Calculated properties

- rhombohedral ordered Hg0.75Zn0.25Te0.25S0.75 in No. 160: r²SCAN volume 26.4 Å³/atom
- monoclinic NiY5S4 in No. 12: r²SCAN volume 21.5 Å³/atom
- CuS2 in Pa-3: r2SCAN+rVV10 volume 15.9 Å³/atom; vs measured: volume 16.17 Å³/atom (diffraction)
- tetragonal AuCuDy in No. 107: GGA-PBEsol volume 18.6 Å³/atom
- rhombohedral Sc3Y5S8 in No. 166: r²SCAN volume 19.8 Å³/atom
- rhombohedral PuHIBr in No. 160: r2SCAN+rVV10 volume 25.6 Å³/atom
- orthorhombic ordered HgS0.5Se0.5 in No. 31: Stillinger-Weber (force field) volume 26.6 Å³/atom
- tetragonal Zn2SiTe4 in No. 121: mBEEF volume 31.5 Å³/atom
- cubic Sn3Ga4Sr11 in No. 225: r²SCAN volume 35.4 Å³/atom
- cubic RhSm in No. 221: r²SCAN volume 21.0 Å³/atom; vs measured: volume 20.78 Å³/atom (diffraction)
- cubic AlCu in No. 198: r²SCAN volume 13.3 Å³/atom; vs measured: AlCu (C2/m): volume 14.03 Å³/atom (diffraction)
- monoclinic As2SO6 in No. 15: LDA volume 12.0 Å³/atom; vs measured: As2SO6 (P21212): volume 14.12 Å³/atom (diffraction)
- rhombohedral Sn2NiCu5 in No. 160: GGA-PBEsol volume 13.6 Å³/atom
- orthorhombic ordered Zn0.4Hg0.6S0.4Te0.6 in No. 44, under an applied pressure of 6 GPa: GGA-PBEsol volume 21.2 Å³/atom
- monoclinic Ti2LaSr2O7 in No. 8: r2SCAN+U volume 13.2 Å³/atom
- rock-salt terbium monotelluride: r2SCAN+rVV10 volume 28.9 Å³/atom; vs measured: volume 28.89 Å³/atom (diffraction)